Computed values

[r2SCAN+rVV10 with independent particles and HSE06's gap] K₂NiP₂ (Cmcm): high-frequency dielectric constant ε∞ in the independent-particle approximation = 6.88, variation of the optical absorption onset with polarisation = 0.20 eV, photovoltaic efficiency limit for an absorber thickness of 500 nm = 18.9 %, α at λ = 589 nm = 1.51 per μm
[r2SCAN with independent particles and HSE06's gap] MgAsS₃ (C2/m): high-frequency dielectric constant ε∞ in the independent-particle approximation = 5.53, Abbe value = 13.9, variation of the optical absorption onset with polarisation = 0.12 eV, α at λ = 589 nm = 0.00 per μm
[r2SCAN with independent particles and HSE06's gap] α-TeO2 (P41212): high-frequency dielectric constant ε∞ in the independent-particle approximation = 4.86, Abbe value = 19.8, variation of the optical absorption onset with polarisation = 0.00 eV, α at λ = 589 nm = 0.00 per μm; vs measured: electronic permittivity 5.38 (alpha, tetragonal paratellurite, single crystal, along c, 300 K, FT-IR reflectance)
[an independent-particle absorption spectrum (r2SCAN, shifted to HSE06's gap)] PaBO₄ (I4₁/amd): high-frequency dielectric constant ε∞ in the independent-particle approximation = 4.53, Δn(ω→0) in the IPA = 0.064, static refractive index in the independent-particle approximation = 2.13, refractive-index anisotropy Δn at 589 nm (when below the direct energy gap) = 0.063, refractive index n at 589 nm (below the direct band gap) = 2.19, variation of the optical absorption onset with polarisation = 0.05 eV